Calculated properties

InSc₂Y₃N₆ (010) [Cmmm, #65], film thickness 7.1 Å by LDA => conduction band minimum below the vacuum level 2.30 eV
AgGaSeS [Pmm2], 3 + 3 superlattice by HSE06 => mass density 5.134 g/cm^3, mean nearest-neighbor separation 2.422 Å, cell parameter a 3.844 Å, b-axis lattice constant 3.885 Å, unit cell dimension c 18.75 Å, mean bond length at the Se site for 4-fold coordination 2.537 Å
tilasite (MgCaAsO₄F), under an applied pressure of 4 GPa by r2SCAN => cell parameter a 6.602 Å, b-axis lattice constant 8.871 Å, unit cell dimension c 6.938 Å, mass density 3.956 g/cm^3, mean nearest-neighbor separation 1.803 Å, shortest Ca–neighbor distance in the first coordination shell 2.226 Å; vs observed: MgCaAsO4F (tilasite, C2/c) at ambient pressure: density 3.77 g/cm³ (single crystal); MgCaAsO4F (C2/c): a = 6.691, b = 8.958, c = 7.577 Å (powder X-ray diffraction, on the paper's own axes)
Nb₈Ge [Fmmm, #69] by r2SCAN => density of states at the Fermi level 0.83 per eV per atom
Nb₃NiBiPb₃O₁₃ [Pc, #7] by r2SCAN => calculated energy gap 0.82 eV
Pb₂Ag₂LaSr [P3̄m1, #164] by PBEsol => mean atomic volume 27.5 Å³ per atom
Nb4N5 [I4/m], +1.5% uniaxial strain along [100], other dimensions held by r2SCAN (remark: without LO-TO splitting) => ω_max(Γ) 648 cm-1
Sr₃SeO₆ [P2₁/c, #14], free holes by r²SCAN + SOC (remark: The holes are so heavy that they may hop rather than move in bands, which the calculation assumes) => peak relaxation-time-normalized power factor at 900 K 13 ×10¹⁰ W/(m K² s)
Fm3̄m CaS (100)/F4̄3m InP (100) stack, lattice match 2 by r²SCAN+rVV10 => ideal work of separation (W_sep) 0.884 J/m², minimum interfacial distance 2.92 Å, interface dipole -1.28 eV
InRuCoHf [F4̄3m, #216] by r2SCAN => mean Hf Bader volume 13.1 Å^3, mean Co Bader volume 14.7 Å^3, mean Ru Bader volume 19.7 Å^3, mean In Bader volume 16.0 Å^3
Ba2Sr4Hf3O10S2 [I4/mmm] by r2SCAN => mean atomic volume 17.2 Å³ per atom
AuPdNb₂ [P4/mmm, #123] by r2SCAN => elastic stiffness C11 248 GPa, elastic stiffness C12 195 GPa, elastic stiffness C13 150 GPa, elastic stiffness C33 314 GPa, elastic stiffness C44 120 GPa, elastic stiffness C66 125 GPa
SrSiF6 [R-3] by r2SCAN => effective mass of electrons 0.54 m₀
Y3O4Br [Cmcm], Br vacancy, in the growth that favours it most by r²SCAN with HSE06 band edges => E_form (E_F at midgap) -0.26 eV
Ca2InN [Cmcm], electrons by r²SCAN + SOC (remark: The undoped crystal's own electrons and holes change the coefficient by 10 μV/K or more up to 10²¹ per cm³ at 300 K, up to 10²¹ at 600 K and up to 10²¹ at 900 K, and the second set's often at heavier doping and lower temperature too. Those values, of which some even have their sign reversed, hang on the overlap, and on giving electrons and holes the same relaxation time. r2SCAN can close a real gap. HSE06 gives these bands no gap) => 300 K Seebeck coefficient when doped to 1e+18 carriers per cubic centimeter 12 μV K⁻¹, 300 K Seebeck coefficient when doped to 1e+19 carriers per cubic centimeter 12 μV K⁻¹, 300 K Seebeck coefficient when doped to 1e+20 carriers per cubic centimeter 13 μV K⁻¹
BaB₂Se₆ [Cmce, #64] by r2SCAN => bulk modulus 25 GPa